Calculated properties

TaNbRu3 (space group Cmcm) / PET-OMat-S (machine-learned potential) / average volume per atom 15.9 Å³ per atom
Rh2Al (space group Cmcm) / r2SCAN / average volume per atom 13.5 Å³ per atom
LuCu4Al8 (space group I4/mmm) / r2SCAN / average volume per atom 14.8 Å³ per atom
Hf3Ta2B6 (space group Cmmm) / r2SCAN / average volume per atom 11.4 Å³ per atom
Zr2Mn4Ga3C3 (space group C2/c) / r2SCAN / average volume per atom 12.7 Å³ per atom
CoAlGe (space group P4/nmm) / r2SCAN / average volume per atom 14.1 Å³ per atom
1T-PdSe2 (space group P-3m1) / HSE06+D3(BJ) / average volume per atom 18.6 Å³ per atom [measured: PdSe2 (Pbca): volume 21.20 Å³/atom (diffraction)]
Li2Zn2AsP (space group Cm), -1.2% uniaxial strain along [100] / r2SCAN / average volume per atom 15.6 Å³ per atom
AlNbO4 (space group P2/c) / AM05 / average volume per atom 10.2 Å³ per atom
K2HgBr3Cl (space group Cm) / r2SCAN / average volume per atom 33.0 Å³ per atom
Li3Pd3Al2 (space group R3m) / r2SCAN / average volume per atom 13.7 Å³ per atom
Tl2LiIrCl6 (space group I4/m) / PET-MAD-S 1.6 (machine-learned potential) / average volume per atom 23.9 Å³ per atom